Calculated properties

LaCuN3 (space group R-3m), constrained to the LaCuO3 lattice by PBEsol+DMFT → Sommerfeld constant 6.935 mJ/(mol K²)
cubic CaVO3 (space group Pm-3m) by PBEsol+DMFT → Sommerfeld constant 7.130 mJ/(mol K²) [observed: CaVO3 (Pnma): Sommerfeld coefficient = 9.25 mJ/(mol K²) (below 20 K, by heat-pulse calorimetry, on a polycrystal)]